DFT results

scheelite-type CaSeO₄ / DFT (r2SCAN) / highest phonon frequency 930 cm-1 / highest longitudinal phonon frequency at gamma 930 cm-1 / mean phonon frequency 397 cm-1 / Debye temperature of the mean phonon frequency 763 K / widest phonon gap 326 cm-1 / zero point energy 73.9 meV/atom
CaPdPt2O6 in Cmmm / DFT (r2SCAN) / highest phonon frequency 694 cm-1 / highest longitudinal phonon frequency at gamma 684 cm-1 / mean phonon frequency 389 cm-1 / Debye temperature of the mean phonon frequency 746 K / widest phonon gap 0 cm-1 / zero point energy 72.4 meV/atom
rhombohedral Li₅Sn₂ in R3̄m / DFT (r2SCAN) / highest phonon frequency 379 cm-1 / mean phonon frequency 229 cm-1 / Debye temperature of the mean phonon frequency 439 K / widest phonon gap 35 cm-1 / zero point energy 42.5 meV/atom / isochoric specific heat at 298 K 0.570 J/(g K)
cubic V₄SiSe₄S₄ in F4̄3m / DFT (r2SCAN) (remark: may be too low, without LO-TO splitting) / highest phonon frequency 438 cm-1
rhombohedral Bi₅Al₃Br₁₂ in R3̄c / r²SCAN+rVV10 / highest phonon frequency 423 cm-1 / highest longitudinal phonon frequency at gamma 423 cm-1
rutile GeO₂ in P4₂/mnm / DFT (r2SCAN) / highest phonon frequency 855 cm-1 / mean phonon frequency 455 cm-1 / Debye temperature of the mean phonon frequency 873 K / widest phonon gap 20 cm-1 / zero point energy 84.6 meV/atom / isochoric specific heat at 298 K 0.482 J/(g K) [measured: Debye temperature = 870 K (tetragonal)]
natrolite (Na₂Al₂Si₃O₁₀·2H₂O) / DFT (r2SCAN) / highest phonon frequency 3705 cm-1 / mean phonon frequency 685 cm-1 / Debye temperature of the mean phonon frequency 1314 K / widest phonon gap 1832 cm-1 / zero point energy 127.4 meV/atom / isochoric specific heat at 298 K 0.914 J/(g K)
Mo2Te3Se in P-6m2 / r²SCAN+rVV10 / highest phonon frequency 334 cm-1 / mean phonon frequency 169 cm-1 / Debye temperature of the mean phonon frequency 323 K / widest phonon gap 0 cm-1 / zero point energy 31.4 meV/atom / isochoric specific heat at 298 K 0.215 J/(g K)
tetragonal Ag₄SnF₁₀ in I4/m / DFT (r2SCAN) (remark: has imaginary modes; may be too low, without LO-TO splitting) / highest phonon frequency 496 cm-1
monoclinic TlSbO₂ in C2/c / r²SCAN+rVV10 / highest phonon frequency 633 cm-1 / highest longitudinal phonon frequency at gamma 632 cm-1 / mean phonon frequency 249 cm-1 / Debye temperature of the mean phonon frequency 477 K / widest phonon gap 20 cm-1 / zero point energy 46.2 meV/atom
hexagonal TbInO₃ in P6₃cm / DFT (r2SCAN) / highest phonon frequency 645 cm-1 / highest longitudinal phonon frequency at gamma 645 cm-1 / mean phonon frequency 314 cm-1 / Debye temperature of the mean phonon frequency 601 K / widest phonon gap 22 cm-1 / zero point energy 58.3 meV/atom
MgAgAs-type LuNiSb / DFT (r2SCAN) / highest phonon frequency 204 cm-1 / highest longitudinal phonon frequency at gamma 203 cm-1 / mean phonon frequency 144 cm-1 / Debye temperature of the mean phonon frequency 276 K / widest phonon gap 0 cm-1 / zero point energy 26.8 meV/atom
triclinic Li₃Nb₄O₁₂ in P1 / DFT (r2SCAN) (remark: has imaginary modes; may be too low, without LO-TO splitting) / highest phonon frequency 924 cm-1
RbP4N7 in Pnma / DFT (r2SCAN) / highest phonon frequency 1366 cm-1 / highest longitudinal phonon frequency at gamma 1366 cm-1 / mean phonon frequency 588 cm-1 / Debye temperature of the mean phonon frequency 1128 K / widest phonon gap 163 cm-1 / zero point energy 109.3 meV/atom
NaTmGeO4 in Pnma / DFT (r2SCAN) / highest phonon frequency 864 cm-1 / highest longitudinal phonon frequency at gamma 864 cm-1 / mean phonon frequency 350 cm-1 / Debye temperature of the mean phonon frequency 671 K / widest phonon gap 99 cm-1 / zero point energy 65.0 meV/atom
SrP2 in P21/c / DFT (r2SCAN) / highest phonon frequency 429 cm-1 / mean phonon frequency 201 cm-1 / Debye temperature of the mean phonon frequency 386 K / widest phonon gap 123 cm-1 / zero point energy 37.4 meV/atom / isochoric specific heat at 298 K 0.453 J/(g K)
monoclinic Cu₂Al₂SeS₃ in C2 / DFT (r2SCAN) / highest phonon frequency 483 cm-1 / highest longitudinal phonon frequency at gamma 483 cm-1 / mean phonon frequency 235 cm-1 / Debye temperature of the mean phonon frequency 451 K / widest phonon gap 60 cm-1 / zero point energy 43.7 meV/atom
Li4TaNb3O12 in R3 / DFT (r2SCAN) / highest phonon frequency 898 cm-1 / mean phonon frequency 374 cm-1 / Debye temperature of the mean phonon frequency 718 K / widest phonon gap 162 cm-1 / zero point energy 69.6 meV/atom / isochoric specific heat at 298 K 0.554 J/(g K)
monoclinic CoVO₄ in C2/m / r²SCAN+U / highest phonon frequency 1041 cm-1 / highest longitudinal phonon frequency at gamma 1041 cm-1 / mean phonon frequency 453 cm-1 / Debye temperature of the mean phonon frequency 869 K / widest phonon gap 88 cm-1 / zero point energy 84.3 meV/atom
monoclinic AgRu(PO₄)₂ in C2/m / DFT (r2SCAN) (remark: may be too low, without LO-TO splitting) / highest phonon frequency 1160 cm-1
AuGaSe2 in I-42m / r²SCAN+rVV10 / highest phonon frequency 263 cm-1 / highest longitudinal phonon frequency at gamma 263 cm-1 / mean phonon frequency 138 cm-1 / Debye temperature of the mean phonon frequency 264 K / widest phonon gap 36 cm-1 / zero point energy 25.6 meV/atom
monoclinic KYBeF₆ in P2₁/m / DFT (r2SCAN) / highest phonon frequency 929 cm-1 / highest longitudinal phonon frequency at gamma 929 cm-1 / mean phonon frequency 312 cm-1 / Debye temperature of the mean phonon frequency 598 K / widest phonon gap 153 cm-1 / zero point energy 58.0 meV/atom
olivine-type Mn₂GeSe₄ / DFT (r2SCAN) / highest phonon frequency 303 cm-1 / highest longitudinal phonon frequency at gamma 303 cm-1 / mean phonon frequency 144 cm-1 / Debye temperature of the mean phonon frequency 277 K / widest phonon gap 35 cm-1 / zero point energy 26.9 meV/atom
omega-phase Zr / DFT (r2SCAN) / highest phonon frequency 210 cm-1 / mean phonon frequency 133 cm-1 / Debye temperature of the mean phonon frequency 256 K / widest phonon gap 0 cm-1 / zero point energy 24.8 meV/atom / isochoric specific heat at 298 K 0.263 J/(g K) [measured: Debye temperature = 306.1 K (polycrystal, from elastic constants, from ultrasonic speeds at about 7-11 GPa)]